When Ga1 Na1 O2 (space group P6<sub>3</sub>/mmc) is calculated with DFT (PBEsol), the volume is 12 Å³/atom. In the lab, Ga1 Na1 O2 (Pna21) shows a volume of 13.12 Å³/atom (diffraction). When Mo1 Nb4 Ti1 (space group P-3m1) is calculated with r2SCAN meta-GGA, the plasma frequency is 6.07 eV, the rms Fermi velocity is 4.36 ×10⁵ m/s, the resistivity times mean free path is 6.41 ×10⁻¹⁶ Ω m², the lowest plasma frequency is 6.06 eV, the highest plasma frequency is 6.10 eV and the resistivity times mean free path along best axis is 6.39 ×10⁻¹⁶ Ω m². We ran r2SCAN meta-GGA on YZr4Rh5 (space group P4/mmm) and found that its volume is 18 Å³/atom. We ran r2SCAN+U on Ba1 Hf1 Ni2 O6 (space group Immm) and found that its magnetic moment is 0.0 μB/atom. We ran r2SCAN meta-GGA on Co2 Ge2 La1 Si4 Y1 (space group Amm2) and found that its formation energy is -0.6 eV/atom. We ran r2SCAN meta-GGA on Al3 As4 In1 (space group P-43m) (at T = 300 K) and found that its frequency below which heat is carried (50%) is 56 cm-1 and its frequency below which heat is carried (90%) is 120 cm-1. We ran r2SCAN meta-GGA on As1 Nd1 O4 (space group P2<sub>1</sub>/c) and found that its elastic constant (C44) is 50.3 GPa, its elastic constant (C55) is 44.0 GPa, its elastic constant (C66) is 43.1 GPa, its elastic constant (C15) is 6.3 GPa, its elastic constant (C25) is -10.9 GPa and its elastic constant (C35) is -9.1 GPa. We ran r2SCAN meta-GGA on Ca1 Pd3 Sn2 (space group P6/mmm) and found that its computed band gap with spin-orbit coupling is 0.00 eV. When C1 Y2 (space group P-3m1) is calculated with HSE06 hybrid DFT (remark: doubtful: it includes the strain energy of another functional's geometry), the formation energy is -0.4 eV/atom. When Ge1 Sn4 Te5 (space group I4) (+3% isotropic strain within the (001) plane) is calculated with r2SCAN meta-GGA, the strain normal to the (001) plane is -0.044 %. We ran r2SCAN meta-GGA on Mn1 Pt4 (space group I4/m) (remark: not the ground state) and found that its volume is 15 Å³/atom. When glassy La-Te-O (cation ratio La:Te = 35:65) is calculated with r2SCAN meta-GGA (remark: a learned potential made the glass), the static dielectric constant is 16.6. When K1 O6 Se2 Y1 (space group Pnma) is calculated with HSE06 hybrid DFT, the electronic permittivity is 2.85, the refractive index is 1.69, the birefringence is 0.101, the reflectance below the gap is 0.066 and the electronic polarisability is 15.3 Å³ per formula unit. When Ca1 In1 Li1 Sc1 (space group F-43m) (with the lattice vectors of CaMgScIn) is calculated with SOGGA (remark: without LO-TO splitting), the highest zone-center phonon is 281 cm-1. When Ti3Ga2Al3 (space group Pmmm) is calculated with r2SCAN meta-GGA, the unscreened plasma energy of free electrons is 3.95 eV, the least unscreened plasma energy over polarisations is 3.48 eV, the lowest plasmon is 16.41 eV, the sunlight absorbed by an opaque piece is 45 %, the daylight through a 10 nm film is 23 % and the width of hyperbolic range is 0.00 eV. When a (0 2 1) slab of B4 C1 (space group Cmc2<sub>1</sub>) is calculated with r2SCAN meta-GGA (remark: may be polar), the surface energy is 3.2 J/m2. When Cd3 Pb1 S3 Se1 (space group Cm) is calculated with DFT (PBEsol), the shear modulus (Hill average) is 8.98 GPa, the Young's modulus (Hill average) is 24.83 GPa, the highest zone-centre vibration of the computed cell is 283.0 cm⁻¹, the energy of mixing from PbCd3Se4 and PbCd3S4 in the I-42m structure is -3.442 meV/atom, the Poisson's ratio (Hill average) is 0.382 and the longitudinal speed of sound in a polycrystal is 2.930 km/s. We ran r2SCAN+rVV10 with HSE06 band edges on Cu vacancy in příbramite (CuSbSe2) (space group Pnma) (in the growth that favours it most) and found that its formation energy with Fermi level in mid gap is -0.04 eV. We ran DFT (PBEsol) on KAgF3 (space group Pm-3m) and found that its volume is 16 Å³/atom. As measured, KAgF3 (Cmmm) has a volume of 16.10 Å³/atom (diffraction). When the neutral V<sub>O</sub> defect in Cu1 Ni3 O1 (space group Pm-3m) (supercell of 40 atoms) is calculated with r2SCAN meta-GGA, the density of states within about 0.4 eV of the Fermi level is 0.864 states/eV per atom, the spin polarisation near the Fermi level is -29.47 %, the net spin moment of the cell is 5.248 μB and the largest spin moment on one atom is 0.705 μB. We ran PET-OMAD-S (machine-learned potential) on Pb1 Se2 Sn1 (space group P4/mmm) and found that its volume is 27 Å³/atom. When K1 Na1 Ni2 O4 (space group C2/m) is calculated with r2SCAN+U, the formation energy is -1.3 eV/atom. We ran r2SCAN meta-GGA on F6 Pd1 Rb3 (space group P2<sub>1</sub>/c) and found that its energy above hull is 14 meV/atom, its cohesive energy is 3.61 eV/atom and its density is 4.18 g/cm³. We ran r2SCAN meta-GGA on BaPd(PO4)2 (space group R-3) and found that its energy above hull is 2 meV/atom, its cohesive energy is 5.14 eV/atom and its density is 4.75 g/cm³.